First-principles data

[r²SCAN] MgCo2Ge (Fm-3m): energy above hull = 130 meV/atom, cohesive energy = 3.79 eV/atom, states at Fermi level = 0.21 per eV per atom, unenhanced Sommerfeld coefficient = 2.00 mJ/(mol K²), density = 7.32 g/cm³
[r²SCAN, quasi-harmonic to first order, at constant pressure, with the electrons' part, if any] HfTaNi (P4/mbm): heat capacity at constant pressure at 300 K by r2SCAN = 74.7 J/(mol K)
[r²SCAN] Ga3Pt2Sc2Si (No. 8): energy above hull = 11 meV/atom, cohesive energy = 5.03 eV/atom, states at Fermi level = 0.24 per eV per atom, unenhanced Sommerfeld coefficient = 4.64 mJ/(mol K²), density = 9.02 g/cm³, formation energy with spin-orbit coupling = -0.948 eV/atom
[r²SCAN] Al2Cu2Zr (No. 129): energy above hull = 78 meV/atom, cohesive energy = 4.50 eV/atom, states at Fermi level = 0.44 per eV per atom, unenhanced Sommerfeld coefficient = 5.20 mJ/(mol K²), density = 5.83 g/cm³
[r²SCAN] Ag6RhF12 (R-3): energy above hull = 0.0 meV/atom, cohesive energy = 3.16 eV/atom, states at Fermi level = 0.30 per eV per atom, unenhanced Sommerfeld coefficient = 13.7 mJ/(mol K²), density = 5.88 g/cm³
[r²SCAN+rVV10] BaCuBiAs (P4/nmm): energy above hull = 38 meV/atom, cohesive energy = 3.66 eV/atom, states at Fermi level = 0.51 per eV per atom, unenhanced Sommerfeld coefficient = 4.76 mJ/(mol K²), density = 7.39 g/cm³, formation energy with spin-orbit coupling = -0.671 eV/atom
[PBEsol+DMFT] C2Co4CuFeSc2 (No. 139), under an applied pressure of 2 GPa: electronic heat capacity coefficient γ = 22.46 mJ/(mol K²)
[r²SCAN+rVV10] Ba3InS4Cl (I4/mcm): isochoric heat capacity (50 K) = 91.8 J/(mol K), isochoric heat capacity (100 K) = 157.5 J/(mol K), isochoric heat capacity (200 K) = 199.8 J/(mol K), isochoric heat capacity (298 K) = 212.4 J/(mol K), isochoric heat capacity (600 K) = 221.4 J/(mol K), isochoric heat capacity (1000 K) = 223.2 J/(mol K)
[r²SCAN] C49 Si2Ti: heat capacity at constant pressure at 300 K = 64.5 J/(mol K), specific heat at 300 K = 0.621 J/(g K), electrons part of heat capacity = 0.6 J/(mol K); vs lab value: Ti0.33333Si0.66667 (alloy, Fddd): heat capacity = 22 J/(mol K) (298.15 K, differential scanning calorimetry)
[r²SCAN] InSc2Sn2 (No. 127): energy above hull = 137 meV/atom, cohesive energy = 3.83 eV/atom, states at Fermi level = 0.62 per eV per atom, unenhanced Sommerfeld coefficient = 7.30 mJ/(mol K²), density = 6.15 g/cm³, formation energy with spin-orbit coupling = -0.436 eV/atom
[r²SCAN] GeO5Sc2 (No. 15): vibrational entropy (50 K) = 4.8 J/(mol K), vibrational entropy (100 K) = 24.8 J/(mol K), vibrational entropy (200 K) = 80.8 J/(mol K), vibrational entropy (298 K) = 132.8 J/(mol K), vibrational entropy (600 K) = 248.8 J/(mol K), vibrational entropy (1000 K) = 345.6 J/(mol K)
[r²SCAN, harmonic, at constant volume] AsOsSe (No. 14): harmonic heat capacity at 298 K by r2SCAN = 68.7 J/(mol K)
[a learned potential, harmonic, at constant volume, without any electrons' part, on a structure that the potential relaxed and DFT didn't] GdGe30LiSe8Te24 (No. 8), element: Li: harmonic heat capacity at 298 K by a learned potential = 1555 J/(mol K)
[r²SCAN] IrRhSi2Zn4 (No. 187): energy above hull = 2 meV/atom, cohesive energy = 3.91 eV/atom, states at Fermi level = 0.16 per eV per atom, unenhanced Sommerfeld coefficient = 3.04 mJ/(mol K²), density = 8.74 g/cm³, formation energy with spin-orbit coupling = -0.435 eV/atom
[r²SCAN] amorphous Fe41Co28B19P12 (remark: a learned potential made the glass): vibrational entropy at 300 K = 2.89 k_B per atom, zero-point energy = 51.7 meV/atom
[r²SCAN] AuCuRhZn (No. 47): energy above hull = 37 meV/atom, cohesive energy = 3.77 eV/atom, states at Fermi level = 0.55 per eV per atom, unenhanced Sommerfeld coefficient = 5.16 mJ/(mol K²), density = 12.76 g/cm³, formation energy with spin-orbit coupling = -0.218 eV/atom
[r²SCAN] Au10Pt2Sr (No. 69): energy above hull = 22 meV/atom, cohesive energy = 3.87 eV/atom, states at Fermi level = 0.27 per eV per atom, unenhanced Sommerfeld coefficient = 8.3 mJ/(mol K²), density = 16.47 g/cm³, formation energy with spin-orbit coupling = -0.226 eV/atom
[r²SCAN, harmonic] BPd2 (No. 60): ratio of the lowest phonon gap's upper edge to its lower (1 if there is no gap) by r2SCAN = 1.81, zero-point energy by r2SCAN = 48.2 meV per atom, vibrational entropy at 298 K by r2SCAN = 85.8 J/(mol K)
[r²SCAN] Hf2CrAl3 (R-3m): energy above hull = 0.0 meV/atom, cohesive energy = 4.91 eV/atom, states at Fermi level = 0.58 per eV per atom, unenhanced Sommerfeld coefficient = 8.22 mJ/(mol K²), density = 7.93 g/cm³, formation energy with spin-orbit coupling = -0.418 eV/atom
[r²SCAN] As2FeY6 (No. 26): energy above hull = 106 meV/atom, cohesive energy = 4.61 eV/atom, states at Fermi level = 0.48 per eV per atom, unenhanced Sommerfeld coefficient = 10.08 mJ/(mol K²), density = 5.41 g/cm³
[PBEsol+DMFT] CNNb2Zr2 (No. 10): electronic heat capacity coefficient γ = 5.388 mJ/(mol K²)
[PBEsol+DMFT] beta-BMn: electronic heat capacity coefficient γ = 19.568 mJ/(mol K²); vs lab value: Sommerfeld coefficient = 5.48 mJ/(mol K²)
[r²SCAN] Gd2RuGa6 (Fm-3m): energy above hull = 32 meV/atom, cohesive energy = 4.10 eV/atom, states at Fermi level = 0.53 per eV per atom, unenhanced Sommerfeld coefficient = 11.34 mJ/(mol K²), density = 8.28 g/cm³
[r²SCAN] Ag4AlZn (No. 65): energy above hull = 21 meV/atom, cohesive energy = 2.80 eV/atom, states at Fermi level = 0.24 per eV per atom, unenhanced Sommerfeld coefficient = 3.36 mJ/(mol K²), density = 8.94 g/cm³